Q: What does N12-SX give for the Mg4VO5(001) surface (space group I4/m) (6.4 Å film) (remark: not the ground state)?
A: The surface electron affinity (EA) is 1.25 eV.

Task: estimate the DFT-r2SCAN result for the (311) surface of LiNi2Sn (space group Fm-3m) (no spin).
Answer: surface energy 1.43 J/m2

Q: What does DFT-r2SCAN give for ordered Mg0.5Zn0.5Se (space group Pmc2_1) (remark: without LO-TO splitting)?
A: The maximum zone-center phonon frequency (no LO-TO splitting) is 294 cm-1.

Q: What does DFT-r2SCAN give for LiZnGeTaN4 (space group I-4)?
A: The volume per atom is 11.9 Å^3/atom.

Q: What does HSE06+SOC give for ordered Cd0.875Zn0.125Te (space group F-43m)?
A: The intrinsic carrier concentration n_i at T = 900 K is 4.6e+15 cm⁻³.

Task: estimate the HSE06+BSE result for Ba2MgF6 (space group I4/mmm).
Answer: lowest direct exciton binding energy 1.208 eV and real part of the complex refractive index at 589 nm with excitonic effects 1.611

Task: estimate the r2SCAN+SOC result for WCrIr6 (space group P4/mmm).
Answer: total spin magnetisation (μ₀M_spin) 0.22 T

Experiment gives FeNi (P4/mmm) a volume of 11.49 Å³/atom (diffraction).
Q: What does DFT-r2SCAN give for L10 FeNi (space group P4/mmm)?
A: The volume per atom is 11.2 Å^3/atom.

Q: What does PET-OMAD-S (machine-learned potential) give for YMgB4 (space group P6/mmm) (2 + 2 superlattice)?
A: The volume per atom is 10.7 Å^3/atom.

Task: estimate the r2SCAN with HSE06 band edges result for the P_S defect in monoclinic Ga2S3 (space group Cc) (site 4a at 0.36 0.41 0.12, in the growth that favours it most).
Answer: formation energy for E_F in the middle of the band gap 0.69 eV

Task: estimate the r2SCAN+D3(BJ) result for HfMo2O8 (space group P-3m1).
Answer: softest optical mode frequency at q = 0 (negative if unstable) 20.02 cm-1

Q: What does r2SCAN+rVV10 give for the Mössbauer hyperfine parameters of 189Os in Fe2OsBr8 (space group C2/m)?
A: The Os IS (vs. 189Ir source) is 1.42 mm/s.

Q: What does DFT-r2SCAN give for SrCaMgZn (space group F-43m)?
A: The absorption cross section per unit volume of a small sphere in water from 400 to 700 nm is 33 μm²/μm³ and the absorption cross section per unit volume of a small sphere in water from 700 to 1350 nm is 8.9 μm²/μm³.

Q: What does r2SCAN+rVV10 give for KBeInCl4 (space group P2_1/m)?
A: The calculated min. direct gap is 4.35 eV.

Task: estimate the DFT-r2SCAN result for YPd2P2 (space group I4/mmm) (remark: metallic, and in good metals electrons carry most of the heat).
Answer: B/G 2.50, longitudinal speed of sound 5.46 km s⁻¹, S-wave velocity V_S 2.79 km s⁻¹, Debye velocity 3.12 km s⁻¹, Debye temperature (Θ_D) 366 K and amorphous limit of the lattice thermal conductivity 0.95 W/m-K

Q: What does DFT-r2SCAN give for YMg2Pd4In (space group R-3m)?
A: The n(Y 4d) per atom summed over filled states is 2.1, the Y 4d-band center vs. E_F (occupied states) is -2.83 eV, the n(Pd 4d) per atom summed over filled states is 9.5, the Pd 4d-band center vs. E_F (occupied states) is -3.25 eV, the n(In 5s) per atom summed over filled states is 1.2 and the In 5s-band center vs. E_F (occupied states) is -6.42 eV.